First-principles data

[DFT (LDA)] hcp Ti: volume = 16.2 Å3/atom [measured: volume = 17.64 Å³/atom (diffraction)]
[vdW-DF-C09] PtHfSi (space group F-43m, no. 216), +2.4% equibiaxial strain in (001), other strain components zero (remark: doubtful): average electron effective mass = 1.08 m_0
[DFT-PBEsol] Ag2YB2C (space group I4/mmm, no. 139): lowest optical-branch frequency at the BZ center (negative for an imaginary mode) = 65.97 cm^-1, e-ph resistivity at 300 K (I ∥ ab) = 17.69 uOhm cm, phonon-limited resistivity along the c axis at 300 K = 20.86 uOhm cm, e-ph coupling constant = 0.424, electron mean free path λ (300 K) = 8.447 nm
[r2SCAN+D4] PCl3 (space group Pnma, no. 62): volume = 28.3 Å3/atom
[r2SCAN+rVV10] Na3VO4 (space group Pmn21): ρ_calc = 2.64 g/cm3, energy relative to competing phases = -74 meV atom⁻¹, cohesion energy = 4.82 eV per atom [measured: Na3VO4 (cubic): density = 2.722 g/cm³]
[r2SCAN+U] Magnéli phase V5O9: ρ_calc = 4.69 g/cm3
[r2SCAN+D4] ZnThAsN (space group P4/nmm, no. 129): ρ_calc = 8.59 g/cm3, energy relative to competing phases = -173 meV atom⁻¹
[DFT-PBE] GaYN2 (space group P3m1, no. 156), -1% biaxial strain parallel to (0001): average electron effective mass = 0.14 m_0
[DFT-r2SCAN] ThB2P2O10 (space group Cc, no. 9): ρ_calc = 3.55 g/cm3, energy relative to competing phases = 54 meV atom⁻¹, cohesion energy = 6.37 eV per atom
[DFT-r2SCAN] IrW4 (space group I4/m, no. 87): volume = 15.7 Å3/atom
[r2SCAN+U] cubic BaFeO3 (space group Pm-3m): maximum on-site magnetic moment = 3.60 Bohr magnetons, spontaneous magnetization = 0.75 T, abs((N_↑ − N_↓)/(N_↑ + N_↓)) at EF = 63 % [measured: saturation moment per atom = 0.7 μB (cubic perovskite, powder, in a saturating field, magnetisation)]
[PBE+D3(BJ)] ZrTe2 (space group P-3m1, no. 164), nanosheet, 3L: cleavage energy = 0.61 J m⁻²
[r2SCAN, without spin-orbit coupling] ZrNCl (space group R-3m): average electron effective mass = 0.80 m_0
[DFT-HSE06] Te2Cl (space group C2/m, no. 12): calculated Eg^dir = 1.71 eV
[DFT-HSE06] Au2Sr3O6 (space group Pmmm, no. 47): calculated band gap = 3.44 eV
[r2SCAN+rVV10, from the Fermi surface] PtIr2ThB2 (space group Cmmm, no. 65): direction-averaged plasma frequency = 5.55 eV
[r2SCAN+rVV10, for the best-conducting or the mean polarisation] PtY4Te3 (space group Pm-3m, no. 221): lowest plasmon excitation energy (polarization-averaged or polarized along the best-conducting direction) = 15.67 eV
[DFT-PBEsol] Hf2LaKO6 (space group P4/mmm, no. 123): calculated band gap = 3.48 eV
[PET-MAD-S 1.6 (machine-learned potential)] hcp Re (space group P63/mmc), -2.4% biaxial strain in the (0001) plane: lowest optical-branch frequency at the BZ center (negative for an imaginary mode) = 123.4 cm^-1
[DFT-PBE] HfRb2Te3 (space group Cmc21, no. 36): volume = 43.8 Å3/atom
[DFT-PBE] Hf4Al3 (space group P6/mmm): ρ_calc = 9.77 g/cm3, energy relative to competing phases = -36 meV atom⁻¹, cohesion energy = 5.52 eV per atom, DOS(EF) = 0.38 per eV per atom [measured: density = 9.844 g/cm³ (X-ray)]
[DFT-PBEsol] AcLuS3 (space group Pnma, no. 62): volume = 22.9 Å3/atom
[DFT (LDA)] In2ScNa3S6 (space group C2/m, no. 12): formation enthalpy = -1.31 eV per atom
[DFT-HSE06] CuAg4TlSe3 (space group P2, no. 3): calculated band gap = 0.53 eV